{"compound": "BaHg", "space_group": "Pm-3m, cubic", "method": "r2SCAN meta-GGA", "ΔHf [eV per atom]": -0.59}
{"compound": "Ta3W", "space_group": "Pm-3n, cubic", "method": "r2SCAN meta-GGA", "ΔHf [eV per atom]": 0.02}
{"compound": "cubic perovskite cesium calcium chloride", "method": "GGA-PBE", "ΔHf [eV per atom]": -2.33}
{"compound": "Zr2WTi2C5", "space_group": "R-3m", "method": "PET-OMAD-S (machine-learned potential)", "ΔHf [eV per atom]": -0.73}
{"compound": "diarsenic pentoxide", "space_group": "P212121, orthorhombic", "method": "rVV10", "ΔHf [eV per atom]": -1.09, "measured": "formation enthalpy -924.9 kJ/mol, or -1.369 eV/atom"}
{"compound": "Co2MoNiSi5", "space_group": "Cm, monoclinic", "method": "r2SCAN meta-GGA", "ΔHf [eV per atom]": -0.35}
{"compound": "In3Pt4Sn", "space_group": "I4/mmm, tetragonal", "method": "optPBE-vdW", "ΔHf [eV per atom]": -0.31}
{"compound": "cubic perovskite CaNbO3", "method": "vdW-DF-cx", "remark": "doubtful: it includes the strain energy of another functional's geometry", "ΔHf [eV per atom]": -3.02}
{"compound": "Al4EuPdSi2", "space_group": "P4/mmm, tetragonal", "method": "r2SCAN meta-GGA", "ΔHf [eV per atom]": -0.53}
{"compound": "CoFePt2", "space_group": "Pmmm, orthorhombic", "method": "GGA-PBEsol", "ΔHf [eV per atom]": -0.14}
{"compound": "GeRuSiY2", "space_group": "C2/m, monoclinic", "method": "r2SCAN meta-GGA", "ΔHf [eV per atom]": -0.85}
{"compound": "Cs3F6Sb", "space_group": "R3, rhombohedral", "method": "r2SCAN meta-GGA", "ΔHf [eV per atom]": -2.79}
{"compound": "Br7Ge2Na2Rb", "space_group": "Imm2, orthorhombic", "method": "r2SCAN+rVV10", "ΔHf [eV per atom]": -1.22}
{"compound": "Mn3Pd5Sn2", "space_group": "R-3m, rhombohedral", "method": "r2SCAN meta-GGA", "ΔHf [eV per atom]": -0.52}
{"compound": "AgPd2V", "space_group": "P4/mmm, tetragonal", "method": "DFT-LDA", "ΔHf [eV per atom]": -0.19}
{"compound": "ordered CuAlS0.5Se1.5", "space_group": "C2, monoclinic", "method": "GGA-PBEsol", "ΔHf [eV per atom]": -0.66}
{"compound": "Pd3Y3Zn", "space_group": "Cmcm, orthorhombic", "method": "r2SCAN meta-GGA", "ΔHf [eV per atom]": -0.81}
{"compound": "F8MnPd2", "space_group": "C2/c, monoclinic", "method": "r2SCAN+U", "ΔHf [eV per atom]": -1.83}
{"compound": "Cs3MoF6", "space_group": "Fm-3m", "method": "r2SCAN+U", "ΔHf [eV per atom]": -2.97}
{"compound": "CN2Nb3W", "space_group": "Imm2, orthorhombic", "method": "r2SCAN meta-GGA", "ΔHf [eV per atom]": -0.77}
{"compound": "C3MoSc2", "space_group": "C2/m, monoclinic", "method": "r2SCAN meta-GGA", "ΔHf [eV per atom]": -0.49}
{"compound": "Ba4Ge5Zn3", "space_group": "P-6m2, hexagonal", "method": "r2SCAN meta-GGA", "ΔHf [eV per atom]": -0.58}
{"compound": "Pd5SiTl", "space_group": "P4/mmm, tetragonal", "method": "r2SCAN meta-GGA", "ΔHf [eV per atom]": -0.46}
{"compound": "ordered CdS0.25Se0.5Te0.25", "space_group": "P3m1, trigonal", "method": "DFT-LDA", "ΔHf [eV per atom]": -0.51}
{"compound": "Cu2GeSeS2", "space_group": "Cc", "method": "r2SCAN meta-GGA", "ΔHf [eV per atom]": -0.38}
{"compound": "AlV8", "space_group": "I4/mmm, tetragonal", "method": "r2SCAN meta-GGA", "ΔHf [eV per atom]": -0.08}
{"compound": "Bi2WO6", "space_group": "Pca21", "method": "GGA-PBEsol", "ΔHf [eV per atom]": -1.77, "measured": "formation enthalpy -1441 kJ/mol (oxide-melt solution calorimetry)"}
{"compound": "La3ScSe8Y3", "space_group": "R-3m, rhombohedral", "method": "r2SCAN+rVV10", "ΔHf [eV per atom]": -2.16}
{"compound": "Cu8GeS6", "space_group": "Pmn21", "method": "r2SCAN meta-GGA", "ΔHf [eV per atom]": -0.25, "measured": "formation enthalpy -429 kJ/mol (298 K, EMF)"}
{"compound": "VPd2Pt", "space_group": "P21/m", "method": "r2SCAN meta-GGA", "ΔHf [eV per atom]": -0.34}
{"compound": "ordered CdSn0.5Si0.5P2", "space_group": "I-4, tetragonal", "method": "r2SCAN+rVV10", "ΔHf [eV per atom]": -0.22}
{"compound": "AuPd2Sc3", "space_group": "P4/mmm, tetragonal", "method": "MACE-MPA-0 (machine-learned potential)", "ΔHf [eV per atom]": -0.86}